Simulation summary

Within r²SCAN, Na3AlF6 [P21/c] is found to have a shear modulus of 32.2 GPa, a Young's modulus of 81.6 GPa, a Poisson ratio of 0.27, a density of 3.02 g/cm³, a hydrostatic bulk modulus of 58.0 GPa and a universal anisotropy index of 0.29. In experiments on it, the shear modulus is 27 GPa (polycrystal, 99.5% dense, resonance frequency and static compression), the Young's modulus is 68 GPa (polycrystal, 99.5% dense, resonance frequency and static compression), the Poisson's ratio is 0.24 (polycrystal, 99.5% dense, resonance frequency) and the density is 2900 kg/m³ (cryolite, 298 K). CaCuTi(PO$_{4}$)$_{3}$ [R3c] was studied in r²SCAN, where its shear modulus equals 60.3 GPa, its Young's modulus equals 157 GPa, its Poisson ratio equals 0.30, its density equals 3.20 g/cm³, its hydrostatic bulk modulus equals 132 GPa and its universal anisotropy index equals 0.03. Within r2SCAN+rVV10, AgBi$_{2}$TeS$_{3}$ [R$\bar{3}$m] is found to have a shear modulus of 12.3 GPa, a Young's modulus of 34.3 GPa, a Poisson ratio of 0.40, a density of 6.53 g/cm³, a hydrostatic bulk modulus of 53.7 GPa and a universal anisotropy index of 1.2. Within r²SCAN, MgIrSn [F-43m] is found to have a shear modulus of 37.7 GPa, a Young's modulus of 102 GPa, a Poisson ratio of 0.35, a density of 9.18 g/cm³, a hydrostatic bulk modulus of 115 GPa and a universal anisotropy index of 0.00. Within r²SCAN, Hf$_{2}$N$_{2}$Se [P$\bar{3}$m1] is found to have a shear modulus of 88.1 GPa, a Young's modulus of 225 GPa, a Poisson ratio of 0.28, a density of 10.3 g/cm³, a hydrostatic bulk modulus of 168 GPa and a universal anisotropy index of 0.29. Cd$_{2}$SnTe$_{3}$ [R3m] was studied in r²SCAN, where its shear modulus equals 14 GPa and its Young's modulus equals 37 GPa. SrZnAs$_{2}$O$_{7}$ [P2$_{1}$/c] was studied in r²SCAN, where its shear modulus equals 34 GPa and its Young's modulus equals 86 GPa. Within r²SCAN, Hf$_{3}$NbB$_{2}$BiS [P3m1] is found to have a shear modulus of 81 GPa and a Young's modulus of 202 GPa. Within r²SCAN, FeCo$_{5}$Ge$_{3}$ [P6$_{3}$/mcm] is found to have a shear modulus of 57.9 GPa, a Young's modulus of 157 GPa, a Poisson ratio of 0.36, a density of 9.01 g/cm³, a hydrostatic bulk modulus of 188 GPa and a universal anisotropy index of 1.3. Within r²SCAN, CaIn$_{2}$F$_{8}$ [C2/m] is found to have a shear modulus of 26.6 GPa, a Young's modulus of 70.6 GPa, a Poisson ratio of 0.33, a density of 4.39 g/cm³, a hydrostatic bulk modulus of 63.3 GPa and a universal anisotropy index of 3.4. Within r2SCAN+rVV10, InGaSe3 [Cm] is found to have a shear modulus of 18 GPa and a Young's modulus of 46 GPa. Within r2SCAN+U, Cs2Ni2W3O12 [P213] is found to have a shear modulus of 32 GPa and a Young's modulus of 79 GPa. Within r2SCAN+rVV10, Sr$_{2}$Ca$_{2}$As$_{2}$O [I4/mmm] is found to have a shear modulus of 44.0 GPa, a Young's modulus of 106 GPa, a Poisson ratio of 0.20, a density of 4.12 g/cm³, a hydrostatic bulk modulus of 58.9 GPa and a universal anisotropy index of 0.12. Lu4GeMo3O14 [R3] was studied in r2SCAN+U, where its shear modulus equals 97 GPa and its Young's modulus equals 248 GPa. Mg$_{5}$Sn$_{3}$ [Cmmm] was studied in r²SCAN, where its shear modulus equals 12.0 GPa, its Young's modulus equals 32.7 GPa, its Poisson ratio equals 0.37, its density equals 4.21 g/cm³, its hydrostatic bulk modulus equals 39.3 GPa and its universal anisotropy index equals 4.6. Within r2SCAN+U, BaMnMo$_{2}$O$_{8}$ [R$\bar{3}$] is found to have a shear modulus of 23.7 GPa, a Young's modulus of 61.0 GPa, a Poisson ratio of 0.29, a density of 4.79 g/cm³, a hydrostatic bulk modulus of 46.5 GPa and a universal anisotropy index of 1.8.